When BaHf(AsO4)2 (C2/m) is calculated with r2SCAN, the shear modulus is 34.1 GPa, the Young's modulus is 84.4 GPa, the Poisson ratio is 0.24, the density is 5.17 g/cm³, the hydrostatic bulk modulus is 43.6 GPa and the universal anisotropy index is 1.3.

When ScPS4 (P21/c) is calculated with r2SCAN+rVV10, the shear modulus is 9 GPa and the Young's modulus is 23 GPa.

When Ba3Mg2Cu2P4 (P-3m1) is calculated with r2SCAN, the shear modulus is 40.3 GPa, the Young's modulus is 98.4 GPa, the Poisson ratio is 0.22, the density is 4.45 g/cm³, the hydrostatic bulk modulus is 59.1 GPa and the universal anisotropy index is 0.03.

We ran r2SCAN on SrNi2GeP (I4mm) and found that its shear modulus is 45.0 GPa, its Young's modulus is 110 GPa, its Poisson ratio is 0.22, its density is 6.05 g/cm³, its hydrostatic bulk modulus is 56.1 GPa and its universal anisotropy index is 1.9.

When La11Al12O35 (Amm2) is calculated with r2SCAN, the shear modulus is 110 GPa and the Young's modulus is 277 GPa.

When LaRuGeF (P4/nmm) is calculated with r2SCAN, the shear modulus is 52.1 GPa, the Young's modulus is 134 GPa, the Poisson ratio is 0.29, the density is 7.58 g/cm³, the hydrostatic bulk modulus is 103 GPa and the universal anisotropy index is 0.43.

We ran r2SCAN on LuAlO3 (P63/mmc) and found that its shear modulus is 99.0 GPa, its Young's modulus is 255 GPa, its Poisson ratio is 0.29, its density is 7.35 g/cm³, its hydrostatic bulk modulus is 199 GPa and its universal anisotropy index is 0.56. Experiment gives LuAlO3 (perovskite, Pnma) a density of 8.34 g/cm³ (single crystal).

We ran r2SCAN on Mg4ZnSe5 (R3m) and found that its shear modulus is 19 GPa and its Young's modulus is 51 GPa.

We ran r2SCAN on Mg3Ag4In2Ga2 (P-3m1) and found that its shear modulus is 16.9 GPa, its Young's modulus is 46.7 GPa, its Poisson ratio is 0.38, its density is 6.56 g/cm³, its hydrostatic bulk modulus is 62.8 GPa and its universal anisotropy index is 0.74.

When Ca2PF (Pmmn) is calculated with r2SCAN, the shear modulus is 34.8 GPa, the Young's modulus is 87.4 GPa, the Poisson ratio is 0.26, the density is 2.55 g/cm³, the hydrostatic bulk modulus is 59.3 GPa and the universal anisotropy index is 0.27.

We ran r2SCAN on Ti2Al3 (P4/m) and found that its shear modulus is 87 GPa and its Young's modulus is 209 GPa.

We ran r2SCAN on CaNb2O6 (P-31m) and found that its shear modulus is 52.1 GPa, its Young's modulus is 136 GPa, its Poisson ratio is 0.30, its density is 4.48 g/cm³, its hydrostatic bulk modulus is 96.4 GPa and its universal anisotropy index is 1.2. In the lab, CaNb2O6 (fersmite, Pbcn) shows a density of 4.79 g/cm³ (natural mineral, about 6 wt% rare-earth oxides and 2 wt% TiO2).

We ran r2SCAN+rVV10 on Sr24WSi7O8 (Pm) and found that its shear modulus is 36 GPa and its Young's modulus is 87 GPa.

We ran r2SCAN on InPS4 (I-4) and found that its shear modulus is 13 GPa and its Young's modulus is 33 GPa.

When Rh5ZnAl4 (P4/mmm) is calculated with r2SCAN, the shear modulus is 116 GPa, the Young's modulus is 295 GPa, the Poisson ratio is 0.27, the density is 8.65 g/cm³, the hydrostatic bulk modulus is 211 GPa and the universal anisotropy index is 0.01.

When SrAl2Si2O8 (P-3c1) is calculated with r2SCAN, the shear modulus is 43.6 GPa, the Young's modulus is 114 GPa, the Poisson ratio is 0.30, the density is 3.04 g/cm³, the hydrostatic bulk modulus is 95.0 GPa and the universal anisotropy index is 0.28. As measured, SrAl2Si2O8 (monoclinic feldspar, C2/c) has a bulk modulus of 84 GPa (single crystal, single-crystal XRD in diamond-anvil cell). As measured, SrAl2Si2O8 (phase not stated) has a density of 3.12 g/cm³.

We ran r2SCAN+rVV10 on Fe5B2 (Cmmm) and found that its shear modulus is 127 GPa and its Young's modulus is 318 GPa.

When Pt2Te3 (R-3m) is calculated with r2SCAN+D4, the shear modulus is 35 GPa and the Young's modulus is 89 GPa.

We ran r2SCAN on Fe3B2 (Immm) and found that its shear modulus is 121 GPa, its Young's modulus is 306 GPa, its Poisson ratio is 0.27, its density is 7.01 g/cm³, its hydrostatic bulk modulus is 219 GPa and its universal anisotropy index is 1.5.

We ran r2SCAN on Pd2Ga2O7 (P2/m) and found that its shear modulus is 73 GPa and its Young's modulus is 189 GPa.

When BaPF (Cmcm) is calculated with r2SCAN, the shear modulus is 26.7 GPa, the Young's modulus is 68.0 GPa, the Poisson ratio is 0.27, the density is 4.62 g/cm³, the hydrostatic bulk modulus is 49.7 GPa and the universal anisotropy index is 0.36.

When Sr2MgAg3Sb4 (P-4m2) is calculated with r2SCAN+rVV10, the shear modulus is 21.0 GPa, the Young's modulus is 56.0 GPa, the Poisson ratio is 0.34, the density is 6.36 g/cm³, the hydrostatic bulk modulus is 56.5 GPa and the universal anisotropy index is 0.24.

We ran r2SCAN on FeCo5Ga2 (P4/mmm) and found that its shear modulus is 97 GPa and its Young's modulus is 248 GPa.

We ran r2SCAN+rVV10 on RbYTe2 (P63/mmc) and found that its shear modulus is 18.9 GPa, its Young's modulus is 47.2 GPa, its Poisson ratio is 0.25, its density is 4.85 g/cm³, its hydrostatic bulk modulus is 31.6 GPa and its universal anisotropy index is 0.03.

We ran r2SCAN on HfTaC2 (R-3m) and found that its shear modulus is 220 GPa and its Young's modulus is 529 GPa. Experiment gives HfTaC2 (alloy, Fm-3m) a Young's modulus of 559.3 GPa.

When MnP-type IrSi (Pnma) is calculated with PBEsol, the shear modulus is 94 GPa and the Young's modulus is 248 GPa.

When MnCoRhAl (F-43m) is calculated with r2SCAN, the shear modulus is 95.5 GPa, the Young's modulus is 241 GPa, the Poisson ratio is 0.26, the density is 7.83 g/cm³, the hydrostatic bulk modulus is 167 GPa and the universal anisotropy index is 0.82.

We ran r2SCAN on CaScTiIr2 (I-4m2) and found that its shear modulus is 36.3 GPa, its Young's modulus is 98.8 GPa, its Poisson ratio is 0.36, its density is 8.44 g/cm³, its hydrostatic bulk modulus is 117 GPa and its universal anisotropy index is 0.69.

When KNiH9C2O10 (P-1) is calculated with r2SCAN+U, the shear modulus is 19.0 GPa, the Young's modulus is 49.1 GPa, the Poisson ratio is 0.29, the density is 2.35 g/cm³, the hydrostatic bulk modulus is 33.1 GPa and the universal anisotropy index is 1.7.

We ran r2SCAN on HfZrC (C2/m) and found that its shear modulus is 62 GPa and its Young's modulus is 162 GPa.

We ran r2SCAN on CaNiAl4 (Pmma) and found that its shear modulus is 64.6 GPa, its Young's modulus is 152 GPa, its Poisson ratio is 0.18, its density is 3.28 g/cm³, its hydrostatic bulk modulus is 78.1 GPa and its universal anisotropy index is 0.26.

When Zr4GeSb7 (Pm) is calculated with r2SCAN, the shear modulus is 60.6 GPa, the Young's modulus is 149 GPa, the Poisson ratio is 0.23, the density is 7.59 g/cm³, the hydrostatic bulk modulus is 93.1 GPa and the universal anisotropy index is 0.18.